Computed values

trigonal Ca₂SnTe₃ [P-3m1] | hybrid DFT (HSE06) | computed smallest direct gap 1.76 eV | computed Eg^SOC 1.56 eV | computed direct gap Eg,dir with spin-orbit coupling included 1.56 eV
hexagonal MgSc₂N [P6₃/mmc], +3% biaxial strain in the (0001) plane | AM05 | density of states within about 0.2 eV of the Fermi energy 1.013 states/eV per atom
tetragonal Rh₂CuZn₃ [P4/mmm] | DFT (r2SCAN) | average Rh Bader charge -0.53 e | average Cu Bader charge -0.08 e | average Zn Bader charge 0.38 e
Mg3Ag2Ga4Al2 [P-3m1] | DFT (r2SCAN) | lattice parameter a 4.378 Å | c-axis length 12.43 Å | mass density 5.000 g/cm^3 | average distance from each atom to its closest neighbor 2.659 Å | shortest interatomic distance d_min 2.571 Å
orthorhombic Mg₂Rh₃In [Cmmm] | WC | volume 15.5 Å³ per atom
MgTiF6 [R-3] | DFT (r2SCAN) | bulk modulus divided by modulus of rigidity 0.54 | longitudinal sound velocity 4.48 km s⁻¹ | shear sound velocity 3.28 km s⁻¹ | vm 3.54 km s⁻¹ | Debye characteristic temperature 445 K | minimal lattice thermal conductivity (k_min) 1.1 W/(m K)
Sr2O5I [C2], (100) surface, 9.1 Å film | DFT-PBEsol | vacuum work function 3.98 eV
rhombohedral LaBr₂ [R3m], +2.4% biaxial strain in the (0001) plane | vdW-DF-cx | volume 33.8 Å³ per atom; vs measured: unstrained LaBr2 (P63/mmc): volume = 33.71 Å³/atom (diffraction)
rhombohedral Cs₃Y₃PuO₈ [R-3m] | r2SCAN+U | depth of the other spin channel's band edge below the valence band maximum 1.13 eV | E_CBM(opposite spin) − E_CBM 0.25 eV
tetragonal La₂MgAg₃Sn₄ [P-4m2] | DFT (r2SCAN) | density of states at the Fermi level 0.32 per eV per atom
YGa3O6 [P21/c] | r2SCAN+rVV10 | net magnetic moment μ 0.00 μ_B/atom
tetragonal AgMgInF₆ [P4₂nm], conduction-band electrons | r2SCAN+SOC | Seebeck coefficient S at room temperature and doping concentration 1e+18 cm⁻³ -410 uV/K | Seebeck coefficient S at room temperature and doping concentration 1e+19 cm⁻³ -218 uV/K | Seebeck coefficient S at room temperature and doping concentration 1e+20 cm⁻³ -71 uV/K
PrHg(110)/InGaZnO₄(11-20) | r2SCAN+rVV10 (remark: this method failed a lab check: work of separation) | ideal work of separation 2.18 J m-2
trigonal Y₃P₂Se [P-3m1] | DFT (r2SCAN) | unscreened intraband plasma energy 3.77 eV | minimum principal-axis bare plasma energy ħω_p,min 2.57 eV | lowest volume plasmon energy Ep 1.48 eV | interband threshold energy Eib 0.48 eV | width Δ(ħω) of the transparency band above the plasmon 0.50 eV | solar absorptance at zero transmittance 61 %
tetragonal Y₂MnAgC [P4/mmm] | DFT (r2SCAN) | net magnetic moment μ 0.00 μ_B/atom
tetragonal ScSnO [P4/nmm] | DFT (r2SCAN) | computed band-gap energy 0.00 eV
tetragonal TiW₅Ru₃Sn [P4/nmm] | DFT (r2SCAN) | net magnetic moment μ 0.00 μ_B/atom
C30H38N6O2 [P-1] | r2SCAN+rVV10 shifted to the HSE06 gap | photon energy hν at the 10 per micron onset of direct absorption 1.73 eV | photovoltaic efficiency limit of a 0.5 μm film from direct optical transitions 23.1 %
Zn3MnSe4 [P-43m] | DFT (r2SCAN) | zz component of the Zn electric-field-gradient tensor in its principal axis system -0.71 ×10²¹ V/m² | quadrupole asymmetry parameter for zinc 0.00 | absolute value of the nuclear quadrupole coupling constant of zinc 2.10 MHz | highest-frequency Zn NQR line 0.629 MHz | zz component of the Mn electric-field-gradient tensor in its principal axis system 0.029 ×10²¹ V/m² | quadrupole asymmetry parameter for manganese 0.00
hexagonal Nb₄GaC₃ [P6₃/mmc], -0.8% biaxial strain in the (0001) plane | DFT (r2SCAN) | density of states within about 0.4 eV of the Fermi energy 0.305 states/eV per atom | total energy per atom referenced to zero strain 2.459 meV per atom | mean in-plane normal stress in the tension-positive convention -3.734 GPa
Y2Cu3Au [Imm2] | DFT (r2SCAN) | width of the hyperbolic frequency range 0.00 eV | average interband contribution to Im(ε) in the 800–2500 nm range 48
triclinic C₁₄H₁₀Hg₂S₂ [P-1] | r2SCAN+rVV10 shifted to the HSE06 gap | refractive index n (λ → ∞) 2.16 | high-frequency relative permittivity 4.66 | index of refraction n for 589 nm light 2.49 | optical anisotropy Δn in the long-wavelength limit 0.988 | birefringence at 589 nm 1.642 | photon energy hν at the 1 per micron onset of direct absorption 2.43 eV
tetragonal Mg₃Pd₁₂Sn [P4/mmm] | DFT (r2SCAN) | compression modulus 149 GPa
orthorhombic Mg₃MoN₄ [Pmn2₁], N-on-Mo antisite (NMo), in equilibrium with the phases into which the crystal would decompose | r2SCAN with HSE06 band edges | formation energy at the VBM for charge state +3 3.72 eV | formation energy at the VBM for charge state +2 4.81 eV | formation energy at the VBM for charge state 0 7.92 eV | formation energy at the VBM for charge state -1 10.46 eV
orthorhombic Hf₆ZrAl [Amm2] | DFT (r2SCAN) | CIE L* 82 | CIE a* -2 | yellowness (b*) 8 | CIELAB chroma C* 9
luzonite-type InGa3As4, Tb on In's site, in the growth that favours it most | r2SCAN+rVV10 with HSE06 band edges | defect formation energy at mid-gap 2.40 eV
cubic Zr₃InB [Pm-3m] | DFT-PBEsol (remark: without LO-TO splitting) | top zone-centre optical mode 613 cm⁻¹
InP(111)B/SrIn₂P₂(0001) heterostructure, fit 2 | r2SCAN+rVV10 with HSE06 band edges | band offset VBM(InP) − VBM(SrIn₂P₂) -0.518 eV | band offset CBM(InP) − CBM(SrIn₂P₂) -0.138 eV
tetragonal Rb₃Ag₂F₆ [I4/mmm] | DFT (r2SCAN) | interband contribution to ε2 at 0.5 eV 0.02 | interband contribution to ε2 at 0.75 eV 2.2 | interband contribution to ε2 at 1 eV 1.5 | interband contribution to ε2 at 1.25 eV 0.32 | interband contribution to ε2 at 1.5 eV 0.17 | interband contribution to ε2 at 2 eV 0.30
LaPtP [P-6m2] | DFT (r2SCAN) | lowest optical phonon frequency at Γ (imaginary shown as negative) 51.78 cm⁻¹
tetragonal ordered SrTe₀.₈S₀.₂ [I4/mmm] | r2SCAN+rVV10 | computed band-gap energy 2.05 eV
Fr2PtSe2 [Immm] | r2SCAN+rVV10 | effective mass of electrons 0.95 m_e